First-principles data

Calculations on NaLi4Pa3Se8 (R-3m, No. 166) with r²SCAN yield an EFG tensor eigenvalue V_zz for Na of 0.12 ×10²¹ V/m², a (V_xx − V_yy)/V_zz at the Na site of 0.00, a size of the Na NMR quadrupolar coupling C_Q of 0.314 MHz and a highest zero-field quadrupole resonance frequency of the Na nuclei of 0.157 MHz. Calculations on AgGa11Sn (C2/m) with r²SCAN yield a ħω_p of 6.94 eV, a root mean square (RMS) electron velocity on the Fermi surface of 9.93 ×10⁵ m/s, a bulk resistivity × electron mean free path of 10.8 ×10⁻¹⁶ Ω m², a lowest Drude plasma frequency of 6.30 eV, a highest plasma frequency ω_p in any direction of 7.61 eV and a resistivity scaling figure of merit ρλ for the best axis of 9.32 ×10⁻¹⁶ Ω m². Calculations on AgCu5O3 (P-3m1) with r2SCANh yield a magnetization M of 0.0 μB per atom. Calculations on TaIrRhAl (R3m, No. 160) with N12 yield a ΔE_f of -0.7 eV atom⁻¹. Calculations on SmRhIn2 (Cmcm, No. 63) with r²SCAN (remark: metallic, and in good metals electrons carry most of the heat) yield a ratio of bulk to shear moduli (K/G) of 3.12, a longitudinal acoustic velocity of 3.83 km/s, a transverse speed of sound of 1.82 km/s, an average sound speed v_avg of 2.04 km/s, a θ_D of 217 K and a κ_min of 0.53 W/m-K. With r2SCAN+rVV10, we obtain for AlH2SI3 (P21, No. 4) a compression modulus of 8 GPa. With r2SCAN+U, we obtain for Mn2As2O7 (C2/m) a cell volume per atom of 13 Å³/atom. Experiment gives it a volume of 12.57 Å³/atom (295 K, diffraction). With r²SCAN, we obtain for gamma-K5YbMo4O16 a distance to the convex hull of 0.0 meV atom⁻¹, an atomisation energy per atom of 5.26 eV atom⁻¹, a mass density of 3.88 g/cm³ and a ΔE_f with SOC of -2.405 eV atom⁻¹. With revTPSS, we obtain for rhombohedral BaTiO3 (R3m) (+2.25% uniaxial strain along [11-20]) a calculated band-gap energy of 2.5 eV. Measurements on unstrained BaTiO3 (perovskite, P4mm) find a band gap of 3.3 eV (approximate). With r2SCAN+rVV10, we obtain for C9H9FN2O (P-1, No. 2) a 2p orbital population per N atom (occupied states) of 3.5, a centroid of the occupied N 2p PDOS (E_VBM = 0) of -5.24 eV, a 2p orbital population per F atom (occupied states) of 5.3 and a centroid of the occupied F 2p PDOS (E_VBM = 0) of -6.04 eV. With r²SCAN, we obtain for SrGe3S4 (Pm, No. 6) an effective LO phonon energy ħω_LO of 26 meV. With r²SCAN, we obtain for Rb2PdF6 (P63mc, No. 186) a density of states effective mass for electrons of 23 m_e, a conduction band effective density of states N_c at room temperature of 2.7e+21 per cm³, an energy separation to the next conduction band of 0.00 eV, an effective mass of holes of 28 m_e, a density of states effective mass of holes of 38 m_e and a valence-band effective DOS at room temperature of 6e+21 per cm³. Calculations on I4/mmm Ca4As2O(001) on Pm-3m TlCl(110), fit 2 with r2SCAN+rVV10 with HSE06 band edges yield a valence band step from the substrate to the film of 1.14 eV and a conduction band step from the substrate to the film of 0.734 eV. With r2SCAN+U, we obtain for cubic perovskite RbMnF3 a maximum spin moment within an atomic sphere of 4.26 μB. Calculations on CaCu3 (R-3m, No. 166) with r²SCAN yield a calculated band-gap energy of 0.0 eV. Calculations on Ca2TiRuO6 (P21/c, No. 14) with r2SCAN, with independent particles yield an extinction coefficient k of the film at 365 nm of 1.08 and a film refractive index at 365 nm of 2.32. Calculations on YRuRhSi2 (I-4m2, No. 119) with r²SCAN yield a cell volume per atom of 16 Å³/atom. Calculations on CsYCoBr6 (C2, No. 5) with r2SCAN+U+rVV10 yield a centroid of the occupied Br 4p PDOS (E_VBM = 0) of -1.35 eV. Calculations on Ir2O2F3 (C2/c, No. 15) with r²SCAN yield an Ir-projected ⟨ω_ph⟩ of 197 1/cm, an O-projected ⟨ω_ph⟩ of 543 1/cm and a F-projected ⟨ω_ph⟩ of 353 1/cm. Calculations on Sc2ZrCoCu2Al3 (Amm2, No. 38) with r²SCAN yield a modulus of elasticity in shear of 52.6 GPa, an E of 137 GPa, a Poisson ratio of 0.30, a mass density of 5.07 g/cm³, a modulus of hydrostatic compression of 115 GPa and a universal anisotropy index (5G_V/G_R + K_V/K_R − 6) of 0.68. With r²SCAN, we obtain for ZrTaAg (P4/nmm, No. 129) a L* value of 80, a CIELAB a* of -4, a color parameter b* of 1 and a CIE 1976 a,b chroma of 4. With r2SCAN+SOC, we obtain for the (100) facet of Sc5SnTe5 (C2/m, No. 12) (slab thickness = 18.4 Å) an E_vac − E_F of 3.8 eV. Calculations on Ag2ZnGeTe4 (I-4, No. 82) (temperature: 300) with Boltzmann equation in PET-MAD, on a structure that the potential relaxed and DFT didn't yield a Tr(κ_L)/3 at room temperature (BTE, ML interatomic potential) of 1.83 W/m-K, a BTE-calculated κ_latt in the direction of easiest heat flow at room temperature (ML interatomic potential) of 1.84 W/m-K, a phonon thermal conductivity κ_ph in the direction where it is lowest, from the Boltzmann equation with an ML potential at room temperature of 1.82 W/m-K, a max/min LTC anisotropy at room temperature (MLIP-BTE) of 1.01, an average isotopically pure lattice thermal conductivity at room temperature (BTE, machine-learning potential) of 1.85 W/m-K and a MLIP-predicted mean relative line width of the phonon modes at room temperature from the Peierls-Boltzmann equation of 2.87 %. Calculations on a neutral Na-on-Fe antisite in NaAcFeH6 (P3m1) (54-atom cell, from the pure elements) with r²SCAN yield a formation energy E_f of 1.4 eV. With r²SCAN, we obtain for HfTa2VC3 (R3m, No. 160) a DOS within ~0.2 eV of E_F of 0.627 states/eV per atom. Calculations on ZrPdSi (P-62m) with MS0 yield a DOS within ~0.2 eV of E_F of 0.394 states/eV per atom and a structural energy difference relative to the Pnma form of 57.42 meV atom⁻¹. With r²SCAN, we obtain for Fe2CoPtN (P4/mmm, No. 123) an average Bader volume per Fe atom of 9.3 Å^3, an average Bader volume per Co atom of 9.7 Å^3, an average Bader volume per Pt atom of 19.8 Å^3 and an average Bader volume per N atom of 8.3 Å^3. With r²SCAN, we obtain for Ta2ZnAl (Amm2, No. 38) a reflectivity for light of wavelength 450 nm of 47 %, a reflectivity for light of wavelength 550 nm of 52 %, a reflectivity for light of wavelength 633 nm of 50 % and a reflectivity for light of wavelength 650 nm of 50 %. Calculations on a H interstitial defect in YCuW2O8 (P-1, No. 2) with r2SCAN with HSE06 band edges yield a 0–0 transition energy for hole capture starting from charge state 0 of 1.54 eV, a d_FC (hole capture, initial charge state 0) of 0.67 eV, a ⟨ħω⟩ (h⁺ capture, initial q = 0) of 67 meV, a lower bound to the Huang-Rhys S factor for hole capture at a centre in charge state 0 of 10.0, a classical barrier height E_b for nonradiative h⁺ capture at q = 0 of 0.28 eV and a PL band maximum ħω_max for radiative capture of a VBM hole in charge state 0 of 0.87 eV. With HSE06 with spin-orbit coupling where it matters, at 300 K, we obtain for Bi3TaO7 (C2221, No. 20) a HSE06 electron DOS mass of 2.79 m_e. Calculations on mobile holes (h⁺) in SmB3O6 (C2/c, No. 15) with HSE yield a thermoelectric power at 600 K and a carrier density of 1e+18 cm⁻³ of 736 μV/K, a thermoelectric power at 600 K and a carrier density of 1e+19 cm⁻³ of 538 μV/K, a thermoelectric power at 600 K and a carrier density of 1e+20 cm⁻³ of 342 μV/K and a thermoelectric power at 600 K and a carrier density of 1e+21 cm⁻³ of 159 μV/K. Calculations on PtZnGe (F-43m, No. 216) with r²SCAN yield a compression modulus of 133 GPa.